Computed values

When SrSc3As3 in P4/nmm is calculated with r²SCAN, the V/N is 23.5 Å3/atom.
When orthorhombic NdCoSi2 in Cmcm, No. 63 is calculated with r²SCAN, the V/N is 17.1 Å3/atom.
When unstrained Ca2GeO4 (Pnma) is measured, the volume is 14.46 Å³/atom (295 K, diffraction). When K2NiF4-type dicalcium germanate (+0.5% uniaxial deformation along [110]) is calculated with TPSS, the V/N is 12.0 Å3/atom.
When FrNp2O6 in P-1 is calculated with r²SCAN, the V/N is 19.6 Å3/atom.